DFT results

Crystal & Space group & Case & Functional & Remark & Formation energy per atom [eV per atom] & experiment \\
\hline
Al5Fe3 & P4/mmm & - & SCAN+rVV10 & doubtful: it includes the strain energy of another functional's geometry & -0.35 & - \\
Ni2PdSe6 & C2/m & - & r2SCAN+rVV10 & - & -0.33 & - \\
Co9MnVW & R3m & - & r2SCAN meta-GGA & - & 0.08 & - \\
RhSSb & Pbca & - & r2SCAN meta-GGA & - & -0.67 & - \\
CuGeSc & P-62m & - & r2SCAN meta-GGA & - & -0.71 & - \\
HoLiO8W2 & P2/c & - & r2SCAN meta-GGA & - & -2.76 & - \\
Al3CrRu4 & I4/mmm & - & r2SCAN meta-GGA & - & -0.54 & - \\
Hf7O16Sr2 & R-3 & - & HSE06 hybrid DFT & - & -3.57 & - \\
CsK2MnCl5 & I4/mcm & - & r2SCAN+U+rVV10 & - & -2.07 & - \\
Al2NiRh & Fm-3m & - & HSE06 hybrid DFT & - & -0.98 & - \\
ordered PtIn1.5Ga0.5 & Pn-3m & - & r2SCAN meta-GGA & - & -0.57 & - \\
LaP2Rh5 & Immm & - & r2SCAN meta-GGA & - & -0.93 & - \\
MgN2Zr & P3m1 & - & r2SCAN meta-GGA & - & -1.52 & - \\
PdPtSrZn & R3m & - & r2SCAN+SOC & doubtful: it includes the strain energy of another functional's geometry & -0.67 & - \\
Al2GdSi2 & P-3m1 & - & r2SCAN meta-GGA & - & -0.41 & - \\
CaMgPH & P4/nmm & - & PET-OMAD-S (machine-learned potential) & - & -0.79 & - \\
La2O7Sn2 & Fd-3m & - & HSEsol & - & -2.73 & formation enthalpy = -3091 kJ/mol (drop solution calorimetry with the oxides' enthalpies) \\
Bi3Ga7NP3 & R3m & - & PET-OMat-S (machine-learned potential) & - & 0.02 & - \\
SeTeZr & P-3m1 & - & vdW-DF & doubtful: it includes the strain energy of another functional's geometry & -1.15 & - \\
Hg2PbS4Zn & R3m & - & r2SCAN+rVV10 & - & -0.45 & - \\
Ga2NbTa2 & P4/mbm & - & WC & doubtful: it includes the strain energy of another functional's geometry & -0.30 & - \\
V0.25Mn0.75O2 & Pnma & statistically disordered mixed crystal & r2SCAN+U & - & -1.98 & - \\
In7P2Sb5 & R3m & - & r2SCAN meta-GGA & - & -0.23 & - \\
HO2Ru & Pmn2_1 & - & r2SCAN meta-GGA & - & -0.99 & - \\